## RbMn(SO4)2 (space group #12)
r2SCAN+U shifted to the HSE06 gap results
index of refraction at 24° to the a-axis for a wavelength of 589 nm: 1.59
refractive index (589 nm, 26° from c): 1.78
589 nm refractive index along an indicatrix axis inclined at 16° to b: 1.79

## TiHfMoSi6 (space group #3)
LDA results
DOS near EF (about ±0.2 eV): 0.267 states/eV per atom

## SrTiAsF (space group #129)
r2SCAN results
width of the hyperbolic region: 0.17 eV
mean imaginary part of the interband dielectric function from 800 to 2500 nm: 3.2

## CaCoCrWSe6 (space group #2)
r2SCAN results
net magnetization: 0.00 μ_B/atom

## Y5SnBi4 (space group #87)
r2SCAN+rVV10 results
reflectance trough wavelength: 580 nm
reflectance at the dip: 34 %

## HfZnPN (space group #166)
HSE06 with spin–orbit coupling results
Seebeck coefficient α at 600 K without doping: 165 μV K⁻¹
Seebeck coefficient α at 900 K without doping: 121 μV K⁻¹

## LuF3 (space group P63/m), on the lattice of NpF3
r2SCAN results
Voigt–Reuss–Hill shear modulus: 11.74 GPa
Young's modulus E in the Hill approximation: 31.08 GPa
C11: 62.43 GPa
C12: 12.87 GPa
C13: 22.72 GPa

## ZnBe4Te4Se (space group #160), temperature: 300
r2SCAN results
κL,c(300 K) from DFT (r2SCAN) + phonon BTE: 18.43 W/mK

## Zr2ON2 (space group P1), Tb on Zr's site, site 1a at 0.79 0.32 0.04, in the growth that favours it most
r2SCAN with HSE06 band edges results
remark: further charges may be stable
E_form at the VBM (q = 0): 2.74 eV
E_form at the VBM (q = -1): 2.87 eV

## Zn2PdF6 (space group P-31m)
r2SCAN results
hole effective mass in the ab plane: 7.7 m₀
hole effective mass along c: 14 m₀

## hexagonal BN, uniaxially strained by +1.5% along [1-100], zero transverse strain
HSE06 results
calculated band gap Eg: 5.42 eV
observed: unstrained BN (hexagonal, P63/mmc): band gap 6.4 eV (approximate)

## C10H24BrN2NaO5 (space group #5)
r2SCAN+rVV10 and r2SCAN results
hole polaron coupling constant (Froehlich alpha): 18.4
⟨ħω_LO⟩: 27 meV

## WNi3 (space group I4/mmm)
r2SCAN results
ρph(300 K) in the ab plane: 16.48 μΩ·cm
c-axis electron-phonon resistivity at 300 K: 54.95 μΩ·cm
electron-phonon interaction constant lambda: 0.398
electron mean free path at 300 K: 5.596 nm

## Tl2NiSnO6 (space group #5)
r2SCAN+U results
cell volume per atom: 12.2 A^3/atom

## NaNdFeWO6 (space group #4)
r2SCAN+U results
remark: 4f levels left out; 4f moments left out
slope of Eg versus pressure: -28.2 meV/GPa
calculated volume deformation potential of the band gap aV: 3.74 eV
slope of ln(magnetic moment) vs. ln(volume): 0.02
bulk modulus (K): 133 GPa

## Y6TeO12 (space group #148), Te self-interstitial
HSE06 results
(6+/4+) transition level above the valence band: 1.19 eV
(6+/4+) transition level below the conduction band: 3.56 eV
(4+/2+) transition level above the valence band: 2.17 eV
(4+/2+) transition level below the conduction band: 2.58 eV

## CrV5O12 (space group #5)
r2SCAN with spin–orbit coupling results
m_orb(Cr) for M ∥ [1 0 −3]: -0.029 μ_B
orbital moment μL of Cr for b-axis magnetisation: -0.029 μ_B

## Al4NPAs2 (space group #115)
r2SCAN results
strong-absorption onset (α = 10 μm⁻¹): 2.887 eV
spectral reflectance at 589 nm: 27.67 %
real part of the complex refractive index at 589 nm: 3.209
Im(ñ) at 589 nm: 0.174
real part of the complex refractive index at 193 nm: 2.089
Im(ñ) at 193 nm: 2.791

## K(HF)(H2PO4) (space group #14)
r2SCAN results
rms displacement of P along the a axis at 298 K: 0.130 Å
rms displacement u_rms of P along [010] at T = 298 K: 0.118 Å
rms displacement of P along c at 298 K: 0.121 Å
rms displacement of O along the a axis at 298 K: 0.155 Å
rms displacement u_rms of O along [010] at T = 298 K: 0.144 Å
rms displacement of O along c at 298 K: 0.148 Å

## Sc4SbTe3 (space group #139)
vdW-DF3-opt2 results
mass density: 5.70 g/cm3
energy relative to competing phases: 46 meV atom⁻¹
electronic DOS g(EF): 0.62 per eV per atom

## Ag2CuVTe4 (space group #111)
r2SCAN+rVV10 results
mass density: 6.00 g/cm3
energy relative to competing phases: 63 meV atom⁻¹
crystal binding energy relative to isolated atoms: 3.37 eV/atom

## Sr2TiPd3Sb4 (space group #115)
r2SCAN results
EFG tensor eigenvalue Vzz for Sr: 1.35 ×10²¹ V/m²
asymmetry parameter η of the Sr EFG tensor: 0.48
modulus of the strontium nuclear quadrupole coupling e²Qq/h: 9.96 MHz
highest-frequency Sr NQR line: 1.63 MHz
EFG tensor eigenvalue Vzz for Ti: 0.22 ×10²¹ V/m²
asymmetry parameter η of the Ti EFG tensor: 0.00

## NaSrWReO8 (space group I-4)
a hybrid's calculation of manganese's light (HSE06 ΔSCF on r2SCAN+U's structure, scaled to measurement) results
Mn²⁺ emission energy: 2.48 eV

## Si40N40O20 glass, Fe dopant on a Si site, mean across sites
HSE06 results
remark: this method missed its lab check in oxides; a learned potential made the glass; only 3 of 6 sites gave a value
vertical level position in the gap measured from EV, charge change -1 to 0: 0.27 eV
vertical (Franck–Condon) -1 → 0 transition level below the CBM: 4.52 eV